Values from experiment

compound	volume of the unit cell (lab-measured) [Å³]
TiCr2 (α, C15, MgCu2 type, Fd-3m, 24 atoms per cell)	337
Sn5Rh6B2 (P-62m, 13 atoms per cell)	207
La3InFeS7 (P63, Z = 2, 173 K, diffraction)	558
CdAu (Pmma, 4 atoms per cell, diffraction)	73
Cs2LiPrBr6 (elpasolite (cubic K2NaAlF6 type), Fm-3m, 40 atoms per cell, powder X-ray diffraction)	1410
RuO2 (P42/mnm, 6 atoms per cell, diffraction)	63
Tl2Ba2Ca2Cu3O10 (I4/mmm, Z = 2)	532
NiCo2S4 (spinel, Fd-3m, Z = 8)	826